chalcopyrite CdGeAs2 by PET-OMAD-S (machine-learned potential) → lowest optical phonon at the zone centre (negative if imaginary) 39.37 cm⁻¹, mean linear thermal expansion coefficient at 300 K 4.696 10⁻⁶/K, mean Grüneisen parameter at 300 K 0.526, heat capacity at constant pressure at 300 K 94.56 J/(mol K), entropy at 298.15 K 151.56 J/(mol K); vs experiment: heat capacity 96 J/(mol K), standard entropy 153 J/(mol K) (298 K, integrated from measured Cp, low-temperature calorimetry)
monoclinic AlNbO4 [No. 15] by GGA-PBEsol → lowest optical phonon at the zone centre (negative if imaginary) 163.7 cm⁻¹, mean linear thermal expansion coefficient at 300 K 9.373 10⁻⁶/K, mean Grüneisen parameter at 300 K 2.043, heat capacity at constant pressure at 300 K 105.72 J/(mol K), entropy at 298.15 K 84.18 J/(mol K); vs experiment: AlNbO4 (C2/m): heat capacity 98.88 J/(mol K) (polycrystal, 273 K, DSC)
hexagonal SrGa2 [No. 191] by PET-OMAD-S (machine-learned potential) → lowest optical phonon at the zone centre (negative if imaginary) 79.94 cm⁻¹, mean linear thermal expansion coefficient at 300 K 24.86 10⁻⁶/K, thermal expansion coefficient across the c axis at 300 K 25.81 10⁻⁶/K, thermal expansion coefficient along the c axis at 300 K 22.95 10⁻⁶/K, mean Grüneisen parameter at 300 K 1.727, heat capacity at constant pressure at 300 K 75.33 J/(mol K)
tetragonal LaRu2Si2 [No. 139] by PET-OMAD-S (machine-learned potential) → lowest optical phonon at the zone centre (negative if imaginary) 106.9 cm⁻¹, mean linear thermal expansion coefficient at 300 K 7.791 10⁻⁶/K, mean Grüneisen parameter at 300 K 1.347, heat capacity at constant pressure at 300 K 112.65 J/(mol K), entropy at 298.15 K 143.85 J/(mol K)
cubic HfAu2Al [No. 225] by GGA-PBEsol → lowest optical phonon at the zone centre (negative if imaginary) 83.41 cm⁻¹, mean linear thermal expansion coefficient at 300 K 11.39 10⁻⁶/K, mean Grüneisen parameter at 300 K 2.360, heat capacity at constant pressure at 300 K 99.68 J/(mol K), entropy at 298.15 K 188.76 J/(mol K)
trigonal SrAs2O6 [No. 162] by GGA-PBEsol → lowest optical phonon at the zone centre (negative if imaginary) 127.4 cm⁻¹, mean linear thermal expansion coefficient at 300 K 6.075 10⁻⁶/K, mean Grüneisen parameter at 300 K 0.867, heat capacity at constant pressure at 300 K 161.01 J/(mol K), entropy at 298.15 K 155.25 J/(mol K)
tetragonal In2AlAs3 [No. 119] by PET-OMAD-S (machine-learned potential) → lowest optical phonon at the zone centre (negative if imaginary) 49.68 cm⁻¹, mean linear thermal expansion coefficient at 300 K 6.220 10⁻⁶/K, mean Grüneisen parameter at 300 K 0.730, heat capacity at constant pressure at 300 K 140.46 J/(mol K), entropy at 298.15 K 215.10 J/(mol K)
tetragonal CaPd2Ge2 [No. 139] by PET-OMAD-S (machine-learned potential) → lowest optical phonon at the zone centre (negative if imaginary) 84.62 cm⁻¹, mean linear thermal expansion coefficient at 300 K 16.56 10⁻⁶/K, mean Grüneisen parameter at 300 K 2.091, heat capacity at constant pressure at 300 K 122.90 J/(mol K), entropy at 298.15 K 188.00 J/(mol K); vs experiment: heat capacity 123 J/(mol K) (ThCr2Si2-type tetragonal, single crystal, 300 K, relaxation calorimetry)